{"formula": "BiYRa2O6", "sg": "C2/m", "xc": "PBEsol", "remark": "without LO-TO splitting", "top optical phonon [cm⁻¹]": 678}
{"formula": "Cs2Li4Br5Cl", "sg": "I-42m", "xc": "r²SCAN", "remark": "without LO-TO splitting", "top optical phonon [cm⁻¹]": 375}
{"formula": "cinnabar-type HgTe", "case": "[11-20], [0001] shear strain component = +1.2%", "xc": "PBEsol", "remark": "without LO-TO splitting", "top optical phonon [cm⁻¹]": 166, "experimental value": "HgTe (zinc blende, F-43m): highest zone-centre phonon 116 cm⁻¹ (film, 1.5 K, resonant Raman scattering)"}
{"formula": "Ta3NaRb2O9", "sg": "P-3m1", "xc": "r²SCAN", "remark": "without LO-TO splitting", "top optical phonon [cm⁻¹]": 895}
{"formula": "SnCu4Pd", "sg": "F-43m", "xc": "PET-MAD-S 1.6 (machine-learned potential)", "remark": "without LO-TO splitting", "top optical phonon [cm⁻¹]": 331}
{"formula": "Co6DyGe6", "sg": "P6/mmm", "xc": "r²SCAN", "remark": "has imaginary modes; without LO-TO splitting", "top optical phonon [cm⁻¹]": 347}
{"formula": "pyrochlore Mn2Tl2O7", "xc": "r²SCAN+U", "remark": "without LO-TO splitting", "top optical phonon [cm⁻¹]": 701}
{"formula": "Al2NbZr3N2", "sg": "P3m1", "xc": "PET-MAD-S 1.6 (machine-learned potential)", "remark": "without LO-TO splitting", "top optical phonon [cm⁻¹]": 520}
{"formula": "Mn3CoO8", "sg": "R-3m", "xc": "r²SCAN+U+rVV10", "remark": "without LO-TO splitting", "top optical phonon [cm⁻¹]": 637}
{"formula": "SnAgF6", "sg": "P-1", "xc": "r²SCAN", "remark": "without LO-TO splitting", "top optical phonon [cm⁻¹]": 600}
{"formula": "Al4InAsSb4", "sg": "R3m", "case": "under uniaxial strain of -1.5% in the [11-20] direction", "xc": "CHGNet 0.3.0 (machine-learned potential)", "remark": "without LO-TO splitting", "top optical phonon [cm⁻¹]": 258}
{"formula": "TaHf2Se4Te2", "sg": "P3m1", "case": "under uniaxial strain of +1% in the [1-100] direction", "xc": "r²SCAN+D3(BJ)", "remark": "without LO-TO splitting", "top optical phonon [cm⁻¹]": 231}
{"formula": "ordered MgAs0.5P3.5", "sg": "P1", "case": "+1% biaxial strain parallel to (001)", "xc": "r²SCAN", "remark": "without LO-TO splitting", "top optical phonon [cm⁻¹]": 477}
{"formula": "GaYH6", "sg": "R-3m", "case": "(0001) biaxial strain, ε_∥ = +2%, ε_⊥ = 0", "xc": "r²SCAN", "remark": "without LO-TO splitting", "top optical phonon [cm⁻¹]": 1619}
{"formula": "BeNa6S4", "sg": "P63mc", "xc": "r²SCAN", "remark": "without LO-TO splitting", "top optical phonon [cm⁻¹]": 458}
{"formula": "(C4H10N2)(C6H6O2)", "sg": "P-1", "xc": "r²SCAN+rVV10", "remark": "without LO-TO splitting", "top optical phonon [cm⁻¹]": 3445}